Within DFT-r2SCAN, K1 O5 Si1 Ta1 (C2/c) is found to have a formation energy of -2.93 eV/atom. Within r²SCAN+U+rVV10, Au1 Cl12 Mn5 (C2/m) is found to have a formation energy of -1.38 eV/atom. Lu2 Te3 (P21/m) was studied in DFT-r2SCAN, where its formation energy equals -1.54 eV/atom. Within optB88-vdW, Hf2 S2 Se4 Zr1 (C2/m) (remark: doubtful: it includes the strain energy of another functional's geometry) is found to have a formation energy of -1.52 eV/atom. Within DFT-PBEsol, Mo3TiC2Sn2 (P3m1) is found to have a formation energy of -0.29 eV/atom. Within DFT-r2SCAN, Au7 Mg2 Pd2 (Immm) is found to have a formation energy of -0.31 eV/atom. SnSe (Pm-3m) was studied in PET-MAD-S 1.6 (machine-learned potential), where its formation energy equals -0.12 eV/atom. In experiments on SnSe (Pnma), the formation enthalpy is -83.27 kJ/mol, or -0.4315 eV/atom (298 K, Knudsen effusion mass spectrometry). Within DFT-r2SCAN, Hf1 Mo1 Pd1 Ti1 (P4mm) is found to have a formation energy of -0.43 eV/atom. TiTaPd6 (P4/mmm) was studied in DFT-r2SCAN, where its formation energy equals -0.50 eV/atom. Fe6 Ge1 Tl1 (P4/mmm) was studied in DFT-HSE06, where its formation energy equals 0.09 eV/atom. Within DFT-r2SCAN, Ag1 Ho1 S4 Zr1 (Imma) is found to have a formation energy of -1.68 eV/atom. Cu2 Hg1 Sb1 Se4 (I-42m) was studied in MS2 (remark: doubtful: it includes the strain energy of another functional's geometry), where its formation energy equals -0.08 eV/atom. Ni1 Pt1 Sc1 Y1 (F-43m) was studied in DFT-r2SCAN, where its formation energy equals -0.81 eV/atom. Ge2 Si8 Ta2 W3 (C2) was studied in r²SCAN+rVV10, where its formation energy equals -0.23 eV/atom. Bi2 In2 P1 Sr2 (C2/m) was studied in r²SCAN+rVV10, where its formation energy equals -0.68 eV/atom. C15H17N5S2 (P-1) was studied in r²SCAN+rVV10, where its formation energy equals -0.03 eV/atom. Within DFT-r2SCAN, Ga1 Mn3 Ti2 (P63/mmc) is found to have a formation energy of -0.23 eV/atom. Within r²SCAN+rVV10, C16H15NOS (P1) is found to have a formation energy of -0.04 eV/atom. Within r²SCAN+rVV10, Pb2NpS4 (Pbam) is found to have a formation energy of -1.16 eV/atom. Within SevenNet-l3i5 (machine-learned potential), Al1 Co1 Ni1 Si2 (P2/c) (2/2 SL) is found to have a formation energy of -0.53 eV/atom. A configurationally random alloy of Ta0.5Au0.5 (Im-3m) was studied in DFT-r2SCAN (remark: The cell didn't keep the structure that is given, since it was strained by 19%, so its values are those of a distorted form), where its formation energy equals 0.01 eV/atom. Within DFT-r2SCAN, Pr1 Te2 Tl1 (R-3m) is found to have a formation energy of -1.28 eV/atom. Y3CoSi3 (C2/m) was studied in DFT-r2SCAN, where its formation energy equals -0.81 eV/atom. Within DFT-HSE06, Co4MnFe3 (Im-3m) is found to have a formation energy of -0.38 eV/atom.